Computed values

## 312 MAX phase SnTi₃C₂
r²SCAN results
remark: metallic, and in good metals electrons carry most of the heat
κ_el at 300 K from the Wiedemann–Franz relation: 47 W m-1 K-1
B/G: 1.39
compressional wave velocity: 7.48 km s⁻¹
S-wave velocity V_S: 4.54 km s⁻¹
mean sound speed: 5.01 km s⁻¹
Debye characteristic temperature: 631 K
κ_min: 1.6 W m-1 K-1

## Hg₂AgAc₃ (space group Cmmm)
r²SCAN results
mean atoms-in-molecules (AIM) basin volume for Ac: 29.2 Å3
mean atoms-in-molecules (AIM) basin volume for Ag: 33.2 Å3
mean atoms-in-molecules (AIM) basin volume for Hg: 36.0 Å3

## cubic Au(111)/hexagonal MnAs(101̄0)
r²SCAN+rVV10 results
work of separation W_sep: 1.51 J m-2
shortest interatomic distance across the interface: 2.49 Å
Φ(film) − Φ(substrate): 0.393 eV

## braggite Pt₃PdS₄
r²SCAN results
elastic constant C11: 229 GPa
elastic constant C12: 117 GPa
elastic constant C13: 113 GPa
elastic constant C33: 256 GPa
elastic constant C44: 41.0 GPa
elastic constant C66: 56.7 GPa

## InScN₂ (space group I4₁/amd), pressurized to 5 GPa
HSE06 results
calculated band-gap energy: 2.63 eV

## type-IV clathrate Si (space group P6/mmm)
HSE06 results
calculated band-gap energy: 1.68 eV
experimental value: Si (diamond structure, Fd-3m): band gap = 1.12 eV

## KIO₃ (space group R3c)
r²SCAN results
refractive index for light polarized perpendicular to the c axis: 1.859
n (E ∥ c): 1.721
experimental value: KIO3 (triclinic, P1): refractive index = 1.8317 (single crystal, at 589 nm, middle principal value, 298 K), refractive index = 1.828 (single crystal, at 500 nm, middle principal value)

## Zn₃PdTi₈ (space group P4/mmm)
r²SCAN results
remark: metallic, and in good metals electrons carry most of the heat
B/G: 2.19
compressional wave velocity: 5.91 km s⁻¹
S-wave velocity V_S: 3.15 km s⁻¹
mean sound speed: 3.52 km s⁻¹
Debye characteristic temperature: 415 K
κ_min: 1.1 W m-1 K-1

## MgNiCm2O6 (space group R-3)
r²SCAN+U results
largest magnetic moment from the spin density integrated over an atomic sphere: 6.39 Bohr magnetons

## M'-type TaYO₄, +3.6% shear deformation between [010] and [001]
AM05 results
calculated band-gap energy: 4.08 eV
experimental value: TaYO4 (P2/c): optical gap = 5.1 eV (at an unstated temperature, from absorption and luminescence, on a powder)

## Zn₄KP₂As (space group P4/mmm), lattice fixed to that of RbZn₄P₂As
HSE06 results
lowest Γ-point phonon frequency excluding acoustic modes (imaginary reported as negative): 42.59 cm-1

## Li₂Si₄O₉ (space group Ccc2)
r²SCAN results
net magnetization: 0.00 Bohr magnetons per atom

## MoY₃Na₄O₈ (space group R3̄m)
r²SCAN+U results
E above hull: 26 meV per atom
crystallographic density D_x: 4.57 g/cm³

## TbCl₂F (space group C2/c), T = 300 K
r²SCAN results
ω at 50% κ_ph accumulation: 55 cm-1
ω at 90% κ_ph accumulation: 184 cm-1

## ZnOsSc₂ (space group P4/mmm), Mössbauer signal from 189Os nuclei
r²SCAN results
Os IS (vs. 189Ir source): -1.13 mm/s

## Cu2AlBS4 (space group I-4)
HSE06 results
net magnetization: 0.00 Bohr magnetons per atom